Q: What does HSE06 give for NpTb2Rb2S6 (C2/m, No. 12) (remark: 4f levels left out)?
A: The calculated minimum vertical gap between the valence and conduction bands is 2.97 eV.

Q: What does HSE06 give for Mn3S4 (P-1, No. 2)?
A: The calculated minimum vertical gap between the valence and conduction bands is 1.21 eV.

Task: estimate the r2SCAN result for CaGe (Cmcm, No. 63).
Answer: L* 71, a* -7, b* (CIELAB color) -2 and CIELAB chroma 7

Q: What does r2SCAN give for V4Mo4Cr (I4/mmm)?
A: The V 3d orbital occupancy per atom is 3.9, the normalized first moment of the occupied V 3d projected density of states about E_F is -1.61 eV, the Mo 4d orbital occupancy per atom is 5.3, the normalized first moment of the occupied Mo 4d projected density of states about E_F is -2.46 eV, the Cr 3d orbital occupancy per atom is 5.2 and the normalized first moment of the occupied Cr 3d projected density of states about E_F is -1.59 eV.

Q: What does r2SCAN give for NbO2 (C2/m, No. 12) (for T = 300 K)?
A: The a-axis lattice thermal conductivity of a single 100 nm grain is 5.9 W/m-K, the intragrain lattice thermal conductivity along b for a grain size of 100 nm is 8.7 W/m-K and the intragrain lattice thermal conductivity along c for a grain size of 100 nm is 5.3 W/m-K.

Q: What does r2SCAN+rVV10 shifted to the HSE06 gap give for SnBiLiCl6 (P-31c, No. 163)?
A: The index of refraction at 589 nm for light polarized perpendicular to the c-axis is 2.22 and the refractive index n_c at 589 nm is 2.21.

Task: estimate the r2SCAN+rVV10 with HSE06 band edges result for an As vacancy in Ba2Li2SbAs (P-6m2, No. 187).
Answer: free-to-bound emission linewidth at room temperature (electron capture in charge state +2) 0.31 eV

Task: estimate the r2SCAN+U+rVV10 result for Mn2BaCsI8 (P-3, No. 147).
Answer: Ba 5d partial density of states at the Fermi level per eV per Ba atom 0.057, Mn 3d partial density of states at the Fermi level per eV per Mn atom 0.23 and I 5p partial density of states at the Fermi level per eV per I atom 0.77

Task: estimate the r2SCAN result for Cr4NbHf (F-43m, No. 216).
Answer: shear modulus of elasticity 80.8 GPa, elastic modulus 216 GPa, Poisson's ratio (μ) 0.34, density ρ 9.36 g/cc, bulk modulus B 223 GPa and A^U 0.06

Q: What does r2SCAN+D3(BJ) give for Pb2CdMgO4 (Pmm2, No. 25)?
A: The harmonic average of the effective mass of holes over crystal directions is 0.839 m0 and the optical transition energy (median) is 5.459 eV.

Task: estimate the HSE06+D3 result for IrNa2O3 (C2/m, No. 12).
Answer: a 5.391 Å, length of lattice vector b 9.282 Å, lattice constant c 5.469 Å and unit cell parameter beta 109.41 deg
Experiment gives it a = 5.43, b = 9.4, c = 5.61 Å (single crystal, single-crystal XRD, on the paper's own axes).

Q: What does SevenNet-0 (machine-learned potential) give for Na3PO4 (I-42m, No. 121)?
A: The formation enthalpy is -2.20 eV atom⁻¹.
In experiments on Na3PO4 (tetragonal, P-421c), the formation enthalpy is -1917 kJ/mol, or -2.484 eV/atom (298 K).

Task: estimate the r2SCAN+rVV10 result for Ni2S (Cmcm).
Answer: cell volume per atom 14.0 A^3/atom

Task: estimate the r2SCAN shifted to the HSE06 gap result for TiRh3Na3S8 (R-3m, No. 166).
Answer: calculated offset of the absorption onset above the band gap 0.23 eV, lowest photon energy with direct absorption coefficient α_dir ≥ 10 μm⁻¹ 2.08 eV, direct optical absorption coefficient α at λ = 589 nm 13 per μm and ideal solar cell efficiency η (thickness L = 0.5 μm, direct absorption) 20.6 %

Task: estimate the r2SCAN result for SrIrIn3 (Imma).
Answer: Ir 5d orbital occupancy per atom 8.2, normalized first moment of the occupied Ir 5d projected density of states about E_F -2.88 eV, In 5s orbital occupancy per atom 1.2, normalized first moment of the occupied In 5s projected density of states about E_F -5.92 eV, In 5p orbital occupancy per atom 2.2 and normalized first moment of the occupied In 5p projected density of states about E_F -2.91 eV

Q: What does r2SCAN give for AlPt2MgSr2 (Ibam, No. 72)?
A: The dip position in the reflection spectrum is 410 nm and the reflectance at the dip minimum is 36 %.

Task: estimate the r2SCAN result for Al4Pt4Th3 (Immm, No. 71).
Answer: L* 76, a* 0.00, b* (CIELAB color) 0.00 and CIELAB chroma 0.00

Task: estimate the LDA result for K3AlF6 (Fm-3m) (started as Immm).
Answer: formation enthalpy -3.37 eV atom⁻¹
In the lab, K3AlF6 (I41/a) shows a formation enthalpy of -3330 kJ/mol, or -3.45 eV/atom (298 K, thermochemical tables).

Task: estimate the r2SCAN result for Ga2Ag9Mg (P4/mmm, No. 123).
Answer: real part of the relative permittivity at 633 nm -20 and imaginary dielectric function ε_2(633 nm) 4.0

Q: What does PBEsol+U give for wolframite-type WNiO4 (up-down-up-down spin configuration)?
A: The maximum local spin moment is 1.799 Bohr magnetons and the total energy relative to the ferromagnetically initialised calculation is -2.516 meV per Ni atom.
As measured, WNiO4 (P2/c) has an ordered moment of 2.25 μB (for Ni, by neutron diffraction, on a single crystal).

Task: estimate the r2SCAN result for Nb5Ba2O9 (P4/mmm, No. 123).
Answer: density of electronic states g(E) within roughly 0.4 eV on either side of the Fermi level 0.175 states/eV per atom

Task: estimate the r2SCAN result for alpha-Gd2S3.
Answer: maximum spin moment within an atomic sphere 6.98 Bohr magnetons and energy change from the most favourable altermagnetic order to the most favourable competing order -0.8 meV per magnetic atom

Task: estimate the WC result for Ga4CdSb4S (R3m, No. 160) ([11-20] axis strained uniaxially by +2.4%) (remark: doubtful: the gap is so narrow that the bands may be crossed or inverted).
Answer: calculated band gap E_g 0.03 eV

Task: estimate the r2SCAN result for Sc2CuGe (P21/m).
Answer: resistivity–mean free path product along the worst axis 29.7 ×10⁻¹⁶ Ω m² and spin polarization of the current 31 %

Task: estimate the r2SCAN result for Sr3Lu4O9 (R3) (at 300 K).
Answer: lattice thermal conductivity along the a axis 3.9 W/m-K, b-axis lattice thermal conductivity 3.9 W/m-K and lattice thermal conductivity along the c axis 4.3 W/m-K

Q: What does r2SCAN+rVV10 give for BiYTe3 (P2_1/m, No. 11) (for T = 300 K)?
A: The 50% quantile of the κ_L-weighted phonon frequency distribution is 20 1/cm and the 90% quantile of the κ_L-weighted phonon frequency distribution is 70 1/cm.

Task: estimate the EAM (force field) result for the (010) face of Ni3PdCo4 (C2/m, No. 12) (3.8 Å thick layer).
Answer: γ_surf 2.10 J/m²

Q: What does r2SCAN+rVV10 give for BiNaRbCs (P6_3mc, No. 186)?
A: The V_zz(Cs) is -3.08 ×10²¹ V/m², the Cs-site field-gradient asymmetry parameter is 0.00, the magnitude of C_Q(Cs) is 0.256 MHz, the highest-frequency Cs NQR line is 0.055 MHz, the V_zz(Rb) is -0.62 ×10²¹ V/m² and the Rb-site field-gradient asymmetry parameter is 0.00.

Q: What does r2SCAN give for Al7Mn3Sc3Si5 (P6_3/mmc, No. 194) (remark: metallic, and in good metals electrons carry most of the heat)?
A: The Pugh's ratio B/G is 1.14, the longitudinal acoustic velocity is 8.32 km s⁻¹, the transverse speed of sound is 5.29 km s⁻¹, the Debye velocity is 5.82 km s⁻¹, the Debye temperature is 707 K and the theoretical minimum κ_L is 1.8 W/m-K.

Task: estimate the PBEsol result for HgNa2F5 (P4/mmm, No. 123).
Answer: density of electronic states g(E) within roughly 0.2 eV on either side of the Fermi level 0.566 states/eV per atom

Task: estimate the r2SCAN+U+rVV10 result for C2H6CoO6 (P2_1/c, No. 14).
Answer: average QTAIM atomic volume of Co 9.3 Å^3, average QTAIM atomic volume of H 3.0 Å^3, average QTAIM atomic volume of C 6.2 Å^3 and average QTAIM atomic volume of O 16.2 Å^3

Q: What does r2SCAN give for NiY4S3 (R-3m, No. 166)?
A: The bulk modulus is 85 GPa.